Computed values

Formula; Symmetry; System; Method; Remark; Result; measured
MnFe2GaN; C2/m; -; r2SCAN meta-GGA; -; "manganese 3d density of states at the Fermi energy per eV per manganese atom 0.41; iron 3d density of states at the Fermi energy per eV per iron atom 0.89; gallium 4s density of states at the Fermi energy per eV per gallium atom 0.023; gallium 4p density of states at the Fermi energy per eV per gallium atom 0.16; nitrogen 2p density of states at the Fermi energy per eV per nitrogen atom 0.11"; -
HfNiSi; Pnma; -; r2SCAN meta-GGA; -; formation energy -0.91 eV atom⁻¹; -
Ag3B; P6_322; -; r2SCAN meta-GGA; -; formation energy 0.53 eV atom⁻¹; -
La4Ni3Ge; Pmm2; -; r2SCAN meta-GGA; -; "ε″ (interband, 0.5 eV) 62; ε″ (interband, 0.75 eV) 44; ε″ (interband, 1 eV) 31; ε″ (interband, 1.25 eV) 27; ε″ (interband, 1.5 eV) 24; ε″ (interband, 2 eV) 22"; -
AgCu2TaS4; P-42m; free carriers (electrons); r2SCAN with spin–orbit coupling; -; "thermopower S with 1e+18 carriers/cm³ at 600 K -671 μV K⁻¹; thermopower S with 1e+19 carriers/cm³ at 600 K -474 μV K⁻¹; thermopower S with 1e+20 carriers/cm³ at 600 K -285 μV K⁻¹; thermopower S with 1e+21 carriers/cm³ at 600 K -127 μV K⁻¹"; -
Sr2CuZn3Sn4; P-4m2; -; r2SCAN meta-GGA; -; "real part of the relative permittivity at 633 nm 6.0; dielectric loss factor ε″ at 633 nm wavelength 20"; -
ZrMoZn4; F-43m; -; r2SCAN meta-GGA; -; "Zr-site Vzz 0.00 ×10²¹ V/m²; Mo-site Vzz 0.00 ×10²¹ V/m²; Zn-site Vzz 5.21 ×10²¹ V/m²; zinc electric field gradient (EFG) asymmetry parameter 0.00; modulus of the zinc nuclear quadrupole coupling e²Qq/h 15.4 MHz; position of the highest-frequency peak in the zinc NQR spectrum 4.61 MHz"; -
MoSi3C4; Pmm2; Pmm2 atomic arrangement; MACE-MPA-0 (machine-learned potential); -; atomic volume 11.1 Å3/atom; -
ZrCrSi2; Immm; -; r2SCAN meta-GGA; -; "zirconium 4d density of states at the Fermi energy per eV per zirconium atom 0.48; chromium 3d density of states at the Fermi energy per eV per chromium atom 0.73; silicon 3p density of states at the Fermi energy per eV per silicon atom 0.11"; -
Cs3Pr2PmSe6; C2/m; -; r2SCAN+rVV10; 4f levels left out; "energy above the hull (EAH) 2 meV per atom; calculated density 5.23 g/cm3"; -
ordered Cd0.8Zn0.2O; I4; -; r2SCAN with spin–orbit coupling; The undoped crystal's own electrons and holes change the coefficient by 10 μV/K or more up to 10¹⁹ per cm³ at 300 K, up to 10²⁰ at 600 K and up to 10²⁰ at 900 K, and the second set's often at heavier doping and lower temperature too. Those values, of which some even have their sign reversed, hang on the gap, and on giving electrons and holes the same relaxation time. r2SCAN usually makes a gap too narrow. HSE06 gives these bands a gap of 1.05 eV; "S_undoped(300 K) with DOS scattering -288 μV K⁻¹; S_undoped(600 K) with DOS scattering -138 μV K⁻¹; S_undoped(900 K) with DOS scattering -100 μV K⁻¹"; -
Hf2BBi; P6_3/mmc; -; r2SCAN meta-GGA; -; "⟨q_Bader⟩(Hf) 1.57 e; ⟨q_Bader⟩(B) -2.22 e; ⟨q_Bader⟩(Bi) -0.92 e"; -
HgCd2S3; Cc; -; r2SCAN and r2SCAN+rVV10; -; max. polar LO freq. 299 cm^-1; -
RuRh6Pd; P4/mmm; -; r2SCAN meta-GGA; -; bulk modulus 275 GPa; -
TbAgSe2; I41md; holes; r2SCAN with spin–orbit coupling; The undoped crystal's own electrons and holes change the coefficient by 10 μV/K or more up to 10¹⁸ per cm³ at 900 K, and the second set's often at heavier doping and lower temperature too. Those values hang on the gap, and on giving electrons and holes the same relaxation time. r2SCAN usually makes a gap too narrow. In the DFT code and without spin-orbit coupling, HSE06 gives these bands a gap of 1.43 eV; "thermopower S with 1e+18 carriers/cm³ at 600 K 636 μV K⁻¹; thermopower S with 1e+19 carriers/cm³ at 600 K 438 μV K⁻¹; thermopower S with 1e+20 carriers/cm³ at 600 K 242 μV K⁻¹; thermopower S with 1e+21 carriers/cm³ at 600 K 66 μV K⁻¹"; -
double perovskite Ba2ZnMoO6; -; barium monovacancy (V(Ba)); r2SCAN with HSE06 band edges; further charges may be stable; "no. of unpaired e⁻ (charge +3) 1; no. of unpaired e⁻ (charge +2) 0.00; no. of unpaired e⁻ (charge -2) 0.00"; -
a-Al0.95Si0.05O1.053N0.315; -; -; r2SCAN+rVV10; "a learned potential made the glass; this method failed its lab check; its conductivities tend to be low"; "Allen-Feldman thermal conductivity at 100 K 0.573 W/m·K; Allen-Feldman thermal conductivity at 150 K 0.916 W/m·K; Allen-Feldman thermal conductivity at 200 K 1.18 W/m·K; Allen-Feldman thermal conductivity at 250 K 1.38 W/m·K; Allen-Feldman thermal conductivity at 400 K 1.71 W/m·K; Allen-Feldman thermal conductivity at 500 K 1.81 W/m·K"; -
beta-PbO2; P42/mnm; -; r2SCAN meta-GGA; -; specific heat (300 K) 0.258 J/g·K; -
Sr3Mo2N6; Imm2; absolute temperature 300 K; r2SCAN meta-GGA; -; "phonon frequency below which 50% of the heat is carried 60 cm^-1; phonon frequency below which 90% of the heat is carried 200 cm^-1"; -
BaAu3Ga2; P6/mmm; -; DFT-LDA; -; formation energy -0.50 eV atom⁻¹; -
CaLaAl3O7; P21; holes; r2SCAN with spin–orbit coupling; The holes are so heavy that they may hop rather than move in bands, which the calculation assumes; "thermopower S with 1e+18 carriers/cm³ at 600 K 793 μV K⁻¹; thermopower S with 1e+19 carriers/cm³ at 600 K 594 μV K⁻¹; thermopower S with 1e+20 carriers/cm³ at 600 K 396 μV K⁻¹; thermopower S with 1e+21 carriers/cm³ at 600 K 202 μV K⁻¹"; -
HfVCr2N2; Amm2; same cell size and shape as HfVMo2N2; v2-sregTM; doubtful; magnetization M 0.48 μB/atom; -
zinc-blende magnesium telluride; -; -; r2SCAN+rVV10; -; calculated smallest direct gap 3.091 eV; band gap 3.6 eV
RhCu; P4/nmm; neutral copper antisite on the rhodium site (Cu(Rh)), supercell of 32 atoms; r2SCAN meta-GGA; -; average DOS within approximately ±0.4 eV of the Fermi level 0.934 states/eV per atom; -
VCu; P4/mmm; -; r2SCAN meta-GGA; -; "max. atomic moment 1.37 μ_B; saturation magnetic polarisation Js 0.00 T; magnitude of the spin polarisation of the Fermi-level density of states 0.00 %; FM stabilisation energy against the most favourable competing order -46 meV per magnetic atom"; -
YIn4N5; I-4m2; -; r2SCAN+rVV10; -; atomic volume 16.0 Å3/atom; -
CaSn2Se3; Immm; electrons; HSE06 with spin–orbit coupling; -; "thermopower S with 1e+18 carriers/cm³ at 600 K -536 μV K⁻¹; thermopower S with 1e+19 carriers/cm³ at 600 K -343 μV K⁻¹; thermopower S with 1e+20 carriers/cm³ at 600 K -178 μV K⁻¹; thermopower S with 1e+21 carriers/cm³ at 600 K -60 μV K⁻¹"; -
zinc orthostannate; Cmmm; aluminum substituting for zinc (Al(Zn)), at the chemical potential limit most favorable to the defect; r2SCAN with HSE06 band edges; further charges may be stable; formation energy (charge +1, Fermi level at VBM) -2.09 eV; -
Ba3Hf2VO9; C2/m; at 300 K; r2SCAN+U; -; "phonon thermal conductivity (κph) 5.4 W/m·K; κL (isotopically pure) 5.4 W/m·K; lattice contribution to the thermal conductivity with 100 nm grains 4.0 W/m·K; thermal diffusivity of the lattice 2.2 mm²/s; ρc_v 2.48 MJ/(m³ K); anharmonic phonon linewidth as a percentage of phonon frequency (weighted by heat capacity) 2.1"; -
K4(H3PO4)(HSO4)2(SO4); P1; -; HSE06 hybrid DFT; -; calculated E_gap 7.33 eV; -
Ra2YbB6O12; R-3; -; HSE06 hybrid DFT; -; "calculated minimum direct energy gap 1.55 eV; calculated band-gap energy (incl. SOC) 0.94 eV; calculated lowest direct energy gap with spin–orbit effects 0.94 eV"; -
CuSi2P3; Imm2; -; r2SCAN meta-GGA; -; "L* value 69; CIE 1976 a* coordinate -1; CIELAB yellow-blue coordinate b* -5; colour coordinate C* (CIELAB) 5"; -